At the DFT (r2SCAN) level, La₆Ir₂In (space group C2/m) shows a volume of 29.9 Å^3/atom. According to DFT (r2SCAN), MgZn3Hg2S6 (space group P1) has a volume of 22.0 Å^3/atom. At the DFT (r2SCAN) level, MnHf2TaN5 (space group Cmcm) shows a volume of 12.1 Å^3/atom. According to DFT (r2SCAN), Ta₂Os₃IrZn₂ (space group Pn3̄m) has a volume of 14.8 Å^3/atom. According to PET-OMAD-S+D3(BJ) (machine-learned potential), KMgAgTe2 (space group I-4m2) has a volume of 27.5 Å^3/atom. At the DFT (r2SCAN) level, PtAu₁₄In (space group Amm2) shows a volume of 17.6 Å^3/atom. According to TM, Pd₄AuIn (space group C2/m) has a volume of 15.8 Å^3/atom. According to r2SCAN+rVV10, AlSb (space group P42/mnm) has a volume of 30.7 Å^3/atom. As measured, AlSb (F-43m) has a volume of 28.86 Å³/atom (diffraction). According to vdW-DF-cx, 3R-niobium diselenide (space group R3m) has a volume of 21.5 Å^3/atom. In experiments on it, the volume is 21.62 Å³/atom (diffraction). At the DFT (r2SCAN) level, SrYNi₂As₂ (space group P3̄m1) shows a volume of 19.8 Å^3/atom. According to DFT (r2SCAN), Ca₃ZnO (space group Pm3̄m) has a volume of 22.1 Å^3/atom. According to DFT (r2SCAN), Ni₈RuPt₇ (space group P4/mmm) has a volume of 13.1 Å^3/atom.